Task: estimate the r2SCAN+rVV10 result for TlCu(SO4)(OH) (P21/m).
Answer: linear pressure coefficient of Eg 3.9 meV/GPa, calculated dE_g/d ln V -0.17 eV, calculated derivative of the smallest direct gap with respect to ln V -0.15 eV, slope of ln(magnetic moment) vs. ln(volume) 0.05 and K 43.1 GPa

Task: estimate the DFT-PBEsol result for Au3In (Pmmn).
Answer: crystal density 16.36 g cm⁻³, mean nearest-neighbour distance 2.895 angstrom and average bond length from In to its 12 closest atoms 2.937 angstrom

Task: estimate the r2SCAN+rVV10 result for Ba5In2P6 (Pbam).
Answer: VB1–VB2 splitting 0.00 eV

Task: estimate the DFT-r2SCAN result for La2Mn2C2N (C2/m).
Answer: average manganese spin moment with its induced spin polarisation included 2.47 μ_B

Task: estimate the DFT-r2SCAN result for V5B2S (I4/mcm).
Answer: color coordinate L* 79, CIELAB a* (+ red, − green) 0.00, CIELAB b* (+ yellow, − blue) 2 and CIELAB chroma C* 2

As measured, Bi2O2Se (I4/mmm) has a formation enthalpy of -438 kJ/mol (at 298 K, from decomposition pressures).
Task: estimate the optB86b-vdW result for Bi2O2Se (I4/mmm).
Answer: heat of formation -1.08 eV per atom

Q: What does DFT-HSE06 give for CaSbF5 (C2/c)?
A: The calculated band gap is 4.04 eV.

Task: estimate the Boltzmann equation in r2SCAN+U result for Ba2CuUO6 (I4/m) (temperature: 300) (remark: without scattering by spins).
Answer: orientation-averaged phonon thermal conductivity at room temperature from r²SCAN+U Boltzmann transport calculations 2.16 W/m·K, smallest principal value of the r2SCAN+U lattice thermal conductivity tensor at room temperature 1.88 W/m·K and lattice thermal conductivity anisotropy κ_max/κ_min at room temperature (r2SCAN+U) 1.2